Measured properties

- Ag (Fm-3m, 1200 K): Enthalpy of mixing of the fcc Ag-Pd solid solution with 30 at.% Pd at 1200 K, per mole of alloy atoms, from pure solid Ag and Pd (negative is exothermic): value (measured) -1320 cal/g-atom
- Ag (Fm-3m, 1200 K): Enthalpy of mixing of the fcc Ag-Pd solid solution with 10 at.% Pd at 1200 K, per mole of alloy atoms, from pure solid Ag and Pd (negative is exothermic): value (measured) -725 cal/g-atom